When F on O's site in amorphous La2O3 (mean over sites) is calculated with DFT-HSE06 (remark: this method failed its lab check; a learned potential made the glass; the carrier often lies away from the defect), the (+/0) level relative to the valence band maximum is 3.94 eV, the (+/0) level's depth below the conduction band minimum is 0.82 eV, the (0/-) level relative to the valence band maximum is 4.26 eV, the (0/-) level's depth below the conduction band minimum is 0.49 eV, the (+/-) level relative to the valence band maximum is 4.10 eV and the (+/-) level's depth below the conduction band minimum is 0.65 eV. We ran DFT-r2SCAN on NaNpO2(CO3) (space group Pmn2_1, No. 31) and found that its vibrational free energy F_vib at T = 50 K is 84 meV atom⁻¹, its vibrational free energy F_vib at T = 100 K is 81 meV atom⁻¹, its vibrational free energy F_vib at T = 200 K is 69 meV atom⁻¹, its vibrational free energy F_vib at T = 298 K is 49 meV atom⁻¹, its vibrational free energy F_vib at T = 600 K is -44 meV atom⁻¹ and its vibrational free energy F_vib at T = 1000 K is -219 meV atom⁻¹. We ran r2SCAN+rVV10 on Fm-3m MgS(100) on F-43m ZnTe(110) and found that its work of separation is 0.230 J/m^2, its minimum interfacial distance is 3.35 Å and its interfacial dipole is 0.126 eV. When PdPt4Ni3 intermetallic (space group I4/mmm, No. 139) (+1.5% biaxial strain in (110), no Poisson relaxation) is calculated with DFT-HSE06, the mean density of states in a window of roughly ±0.2 eV centred on E_F is 0.426 states/eV per atom, the spin polarization near the Fermi level is -35.96 % and the largest atomic spin magnetic moment is 1.418 μ_B. We ran r2SCAN+rVV10 with HSE06 band edges on a C atom occupying an As lattice site in CdSnAsP (space group I2_12_12_1, No. 24) and found that its (0/-) level relative to the valence band maximum is 0.03 eV and its (0/-) level's depth below the conduction band minimum is 0.72 eV. When KPS2 (space group P-3m1, No. 164) is calculated with DFT-PBEsol, the lowest q = 0 optical phonon frequency ν_opt (minus sign if imaginary) is -116.2 1/cm, the relative permittivity ε_r (electronic contribution, averaged over directions) is 12.20, the onset energy of strong light absorption (abs. coeff. 10/μm) is 1.523 eV, the optical reflectance for 589 nm light is 49.64 %, the n at 589 nm is 5.076 and the optical extinction coefficient at a wavelength of 589 nm is 1.844. We ran r2SCAN+rVV10 on the gallium aluminum telluride Ga2AlTe3 (space group C2/m, No. 12) and found that its average electron effective mass is 0.32 m_0. We ran DFT-HSE06 on the thallium manganese chloride Tl3Mn2Cl7 (space group I4/mmm, No. 139) and found that its calculated minimum direct energy gap is 4.76 eV and its calculated E_g (with SOC) is 4.38 eV. We ran PBEsol+D3(BJ) on Ga2TeSe4 (space group I4/m, No. 87) and found that its V/N is 23.9 Å3/atom. We ran DFT-PBEsol on CoPdNi4 intermetallic (space group P3m1, No. 156) (under uniaxial strain of +1.2% in the [11-20] direction) and found that its lowest q = 0 optical phonon frequency ν_opt (minus sign if imaginary) is 67.13 1/cm. We ran HSE06+D3 on ε-InSe (space group P-6m2) (+2.4% uniaxial strain along [0001], other dimensions held) and found that its calculated direct band gap is 1.365 eV. As measured, unstrained InSe (P-6m2) has a band gap of 1.31 eV (4 K, near-band-edge photoluminescence peak). We ran DFT-r2SCAN on the barium europium platinum oxide Ba2EuPtO6 (space group Fm-3m, No. 225) and found that its formation energy from the elements is -2.31 eV per atom. We ran DFT-r2SCAN on Li3AlSiO5 (space group Pna2_1, No. 33) and found that its ε_s is 5.9. When the francium plutonium fluoride Fr3PuF7 (space group Cm, No. 8) is calculated with r2SCAN+U, the Pu magnetic moment is 3.52 μ_B. We ran r2SCAN+U on CoMn2SiO4 (space group Cm, No. 8) (300 K) and found that its intragranular κ_lat along the a axis (grain size 100 nm) is 2.7 W m⁻¹ K⁻¹, its b-axis lattice thermal conductivity of a single 100 nm grain is 2.9 W m⁻¹ K⁻¹ and its lattice thermal conductivity κ_L of an individual 100 nm crystallite along the c axis is 2.1 W m⁻¹ K⁻¹. We ran HSE06, as a correction to r2SCAN+rVV10 on the (101) surface of anatase TiO2 (space group I41/amd) and found that its surface IP (HSE06) is 8.33 eV and its EA (HSE06, most stable surface) is 4.70 eV. Experimentally, it has a surface ionisation energy of 8.07 eV ((101) face, photoelectron spectroscopy). Experimentally, TiO2 (anatase, I41/amd) has a surface electron affinity of 3.9 eV. When CaTaNi10 intermetallic (space group Pmmm, No. 47) is calculated with r2SCAN + spin-orbit coupling, the upper limit of the energy product is 15 kJ/m³ and the spin contribution to the magnetization is 0.28 T. When PbTi(PO4)2 (space group C2/c) is calculated with DFT-r2SCAN, the energy above the convex hull is 0.0 meV atom⁻¹, the cohesive energy per atom is 5.63 eV per atom, the D_calc is 4.61 g cm⁻³ and the energy of formation including the spin-orbit interaction is -2.519 eV per atom. We ran r2SCAN+rVV10 on Be7C2N2 (space group P-4m2) and found that its D_calc is 2.56 g cm⁻³ and its cohesive energy per atom is 5.39 eV per atom. We ran DFT-r2SCAN on the (211) face of strontium titanium oxide Sr2Ti2O5 (space group P4/mmm, No. 123) and found that its VBM depth below vacuum is 2.72 eV. When the indium tin telluride InSn2Te4 (space group I-42d, No. 122) is calculated with r2SCAN+rVV10, the density of states at the Fermi level is 0.29 per eV per atom. When TiCuAl (space group Amm2) is calculated with DFT-r2SCAN, the calculated E_gap is 0.00 eV. When C10H9NO6Zn (space group P-1) is calculated with r2SCAN+rVV10, the electron effective mass m* (in-plane) is 3.9 m_0, the electron effective mass for density of states calculations is 3.9 m_0, the N_C (300 K) is 1.9e+20 per cm³, the energy distance from the lowest conduction band to the next is 0.07 eV, the hole effective mass is 19 m_0 and the in-plane hole effective mass m*_h,∥ is 29 m_0. We ran r2SCAN50 on InSb3S2Te4 (space group Pm, No. 6) and found that its calculated direct band gap is 2.550 eV. We ran r2SCAN+rVV10 on tetragonal MnO2(101)/rhombohedral MnTiO3(0001) and found that its work of separation is 1.52 J/m^2, its minimum interfacial distance is 1.88 Å and its interfacial dipole is 2.04 eV. When the barium platinum iridium nitride Ba2PtIrN2 (space group Pmmm, No. 47) is calculated with DFT-r2SCAN, the number of 5p electrons per barium atom in filled states is 5.9, the centroid of the occupied Ba 5p PDOS (E_F = 0) is -13.24 eV, the number of 5d electrons per platinum atom in filled states is 8.5, the centroid of the occupied Pt 5d PDOS (E_F = 0) is -3.63 eV, the number of 5d electrons per iridium atom in filled states is 7.7 and the centroid of the occupied Ir 5d PDOS (E_F = 0) is -2.48 eV. When Ba5Ga2Al3Sn intermetallic (space group P-6m2, No. 187) is calculated with DFT-r2SCAN, the number of 3p electrons per aluminum atom in filled states is 2.5, the centroid of the occupied Al 3p PDOS (E_F = 0) is -2.51 eV, the number of 5s electrons per tin atom in filled states is 1.7, the centroid of the occupied Sn 5s PDOS (E_F = 0) is -6.22 eV, the number of 5p electrons per tin atom in filled states is 4.3 and the centroid of the occupied Sn 5p PDOS (E_F = 0) is -0.86 eV. When the (010) face of zirconium copper silicide Zr2CuSi4 (space group Cmcm, No. 63) is calculated with r2SCAN+rVV10, the surface formation energy is 2.02 J/m^2. When the barium calcium ruthenium germanide BaCaRu2Ge2 (space group P4mm, No. 99) is calculated with DFT-r2SCAN, the plasma energy is 1.90 eV, the root-mean-square Fermi velocity is 2.76 ×10⁵ m/s, the electrical resistivity times electron MFP is 40.0 ×10⁻¹⁶ Ω m², the ω_p,min is 1.85 eV, the max. plasma freq. is 1.92 eV and the resistivity × MFP along the best axis is 38.6 ×10⁻¹⁶ Ω m². When Mn2CrO5 (space group P2/c) is calculated with r2SCAN+U, the hole effective density of states (Nv) at 300 K is 1.5e+20 per cm³, the E(VB) − E(VB−1) in the spin channel of the valence-band maximum is 0.02 eV and the energy separation between the spin-up and spin-down valence-band maxima is 1.68 eV. When the terbium osmium bromide Tb4OsBr4 (space group C2/c, No. 15) is calculated with r2SCAN+rVV10 (remark: 4f levels left out), the energy above the convex hull is 0.0 meV atom⁻¹, the D_calc is 7.44 g cm⁻³ and the energy of formation including the spin-orbit interaction is -1.487 eV per atom. When the strontium iridium carbide Sr2IrC (space group Immm, No. 71) is calculated with r2SCAN+rVV10, the daylight transmittance of a 10 nm film is 61 %, the bandwidth of hyperbolic dispersion is 0.23 eV and the mean ε2 over 800–2500 nm (interband only, no Drude term) is 9.5.